Calculated properties

According to hybrid DFT (HSE06), double perovskite Sr2CaWO6 [P2_1/c] has a lattice constant a of 5.751 Å, a unit-cell parameter b of 5.879 Å, a unit cell dimension c of 10.018 Å and an interaxial angle β of 125.20 °. In experiments on it, a = 5.77, b = 5.854 Å (powder X-ray diffraction, on the paper's own axes).
At the DFT (PBEsol) level, orthorhombic Bi2SiO5 [Cmc2_1] ([001]–[010] shear strain: +1.2%) shows a lowest ω_opt(Γ) (< 0 if imaginary) of 59.93 cm^-1, a direction-averaged optical dielectric constant of 5.013 and a zero-frequency electronic refractive index (directional average) of 2.239.